| Formula | Symmetry | Case | experimental value | Method | Calculated band gap [eV] |
|---|---|---|---|---|---|
| Bi1 Ca1 Li1 | Pnma, No. 62 | - | - | r2SCAN+rVV10 | 0.9 |
| Al1 Mo4 W3 | Pmmm, No. 47 | - | - | HSE | 0.0 |
| Al1 B14 Na1 | Imma, No. 74 | - | - | HSE | 2.3 |
| AuSbSe | C2/c | - | - | HSE | 0.4 |
| β-TaON | - | - | optical gap 2.4 eV (at an unstated temperature, by diffuse reflectance) | G0W0 with spin-orbit coupling | 3.0 |
| Ba1 K1 P1 | F4̄3m, No. 216 | +1.2% biaxial strain in the (110) plane | - | AM05 | 1.1 |
| Ba1 Cu1 In1 S3 | Cmcm, No. 63 | - | - | HSE | 1.5 |
| Ba1 Cu2 F2 Se2 Sr1 | P4mm, No. 99 | - | - | HSE | 2.7 |
| Br8 Ce1 Rb2 | C2/m, No. 12 | - | - | HSE | 2.2 |
| LiNiUSe3 | P21/m | - | - | HSE | 1.1 |
| Mg1 S1 | P3m1, No. 156 | - | - | r²SCAN | 4.1 |
| Ba2NiIrO6 | Fm-3m | - | - | r2SCAN+U | 0.8 |